orthorhombic K2AgP (Cmcm) by DFT-r2SCAN -> bulk modulus B 25 GPa
tetragonal FrRb2NbTe4 (I-42m) by DFT-HSE06 -> mean atomic volume 47 Å³/atom
tetragonal Rh2AgGa2 (P4/mbm) by DFT-r2SCAN -> minimum Rh–Ga interatomic distance 2.52 Å, minimum Ag–Ga interatomic distance 2.74 Å
orthorhombic BaLaAuSeS2 (Cmcm) by r²SCAN+rVV10 (remark: elastically unstable) -> density ρ 6.34 g/cm3
beta-GaSe by r²SCAN+rVV10 and r²SCAN -> Fröhlich coupling constant α for holes 0.539, binding energy of the hole polaron 17 meV, hole-polaron mass m_pol 0.39 m0, mean energy of the longitudinal polar phonons 31 meV
orthorhombic HfV2MoO10 (Pmn21) by DFT-HSE06 -> lattice parameter a 5.583 Å, lattice constant b 11.93 Å, length of lattice vector c 7.025 Å
NbFeRuSn (F-43m) by DFT-r2SCAN -> mean Bader atomic volume of niobium 13.9 Å3, mean Bader atomic volume of iron 12.9 Å3, mean Bader atomic volume of ruthenium 18.4 Å3, mean Bader atomic volume of tin 17.2 Å3
monoclinic Pd7Se2(001) on a tetragonal LaCuOSe(101) substrate by r²SCAN+rVV10 (remark: this method failed a lab check: work of separation) -> work of separation (WoS) 1.21 J m⁻²
cubic CaLa2Se4 (Fd-3m) by r²SCAN+rVV10 -> Pugh ratio (K/G) 4.44, longitudinal sound velocity vL 3.71 km s⁻¹, S-wave velocity VS 1.54 km s⁻¹, average sound speed v_avg 1.75 km s⁻¹, θD 161 K, amorphous limit of the lattice thermal conductivity 0.36 W/m·K
monoclinic BaTa2N4 (Cc) by DFT-r2SCAN -> static dielectric constant κ 12
orthorhombic Pt3Au6Zn2Hg (Cmm2) by BEEF-vdW -> heat of formation -0.1 eV/atom
MoIn15Al16Sb32 (P-42m) by DFT-r2SCAN -> heat of formation -0.2 eV/atom
tetragonal TiTaCN (P4/mmm) by DFT-r2SCAN -> bulk modulus B 317 GPa
K2GeBr4 (C2/m), +1% biaxial strain in the (001) plane, other dimensions held by B3PW91 -> calculated electronic band gap 3.5 eV
MoON (I41md) by DFT-r2SCAN -> rms group velocity of electrons at the Fermi energy 5.09 10⁵ m/s, ħω_p,a 5.08 eV, plasma frequency for light polarized along b 5.08 eV, unscreened plasma frequency along c 2.42 eV
Ba3PdP (P21/c) by r²SCAN+rVV10 -> nearest-neighbour Pd–Pd distance 2.96 Å, minimum Ba–Pd interatomic distance 3.12 Å, minimum Ba–P interatomic distance 3.20 Å
orthorhombic Sr2Ag3Zn (Fmmm) by DFT-r2SCAN -> volume-normalized absorption cross section of a small nanosphere in water (400–700 nm) 27 μm²/μm³, volume-normalized absorption cross section of a small nanosphere in water (700–1350 nm) 8.7 μm²/μm³
trigonal MgYNi2Si2(11-20) surface (P-3m1), 8.1 Å thick by BLYP (remark: doubtful: it includes the strain energy of another functional's geometry) -> surface energy σ 1.2 J m⁻²
SrSmAl4 (F-43m) by DFT-r2SCAN -> heat of formation -0.4 eV/atom
CuGeF6 (P-1), at 300 K by DFT-r2SCAN -> median speed of the phonons responsible for heat conduction along the hardest heat-flow direction 1.8 km s⁻¹, median τph (heat carriers, lowest-κ direction) 5.2 ps
tetragonal Mn2Fe4Al2C (P4/mmm) by DFT-r2SCAN -> interband imaginary permittivity ε″ at 3 eV 12, interband imaginary permittivity ε″ at 5 eV 7.6
L10 MnIr by DFT-r2SCAN -> Vzz(Mn) -0.96 ×10²¹ V/m², asymmetry parameter of the electric field gradient at Mn 0.00, absolute value of the nuclear quadrupole coupling constant of manganese 7.69 MHz, frequency of the uppermost Mn NQR line 2.31 MHz
SrMgZn2F8 (Cmmm) by mBEEF (remark: doubtful: it includes the strain energy of another functional's geometry) -> heat of formation -3.2 eV/atom
tetragonal MgYSc2O (P4/mmm) by vdW-DF-cx -> N(E) within ~0.2 eV of EF 0.669 states/eV per atom
orthorhombic ZrNb5 (Cmmm) by DFT-r2SCAN -> Re εr at 633 nm wavelength -6.0, dielectric loss factor ε″ at 633 nm wavelength 15
TaV5W6 (Immm) by DFT-r2SCAN -> mean Bader atomic volume of tantalum 14.4 Å3, mean Bader atomic volume of vanadium 10.2 Å3, mean Bader atomic volume of tungsten 18.8 Å3
tetragonal KNaSmTaO5 (P4/nmm), for T = 300 K by DFT-r2SCAN -> cubic anharmonic force as a percentage of the harmonic force at classical thermal displacements 16, percent 4-phonon contribution to τ⁻¹ of heat-carrying phonons 12, Wigner coherence term as a percentage of total κL 13
Li3P7 (P212121) by DFT-r2SCAN -> static dielectric constant κ 10
orthorhombic InGaZnO4 (Cmcm), Pb at the Ga position, 1 in every 4 substituted by r²SCAN+SOC -> calculated maximum gap around the Fermi energy 1.003 eV, calculated highest occupied to lowest unoccupied eigenvalue gap 0.000 eV; vs experiment: undoped InGaZnO4 (R-3m): band gap 3.27 eV (powder, optical gap)
BaCoOsO6 (P312), at 300 K by r²SCAN+U -> cubic anharmonic force as a percentage of the harmonic force at classical thermal displacements 15, percent 4-phonon contribution to τ⁻¹ of heat-carrying phonons 8, Wigner coherence term as a percentage of total κL 3
tetragonal BaAuIn6 (P4/mmm) by DFT-r2SCAN -> width of the hyperbolic frequency range 0.00 eV, average imaginary part of the interband relative permittivity (800–2500 nm) 31
orthorhombic IrAuB (Fddd) by DFT-r2SCAN -> Vzz(B) 1.22 ×10²¹ V/m², asymmetry parameter of the electric field gradient at B 0.75, absolute value of the nuclear quadrupole coupling constant of boron 1.20 MHz, frequency of the uppermost B NQR line 0.654 MHz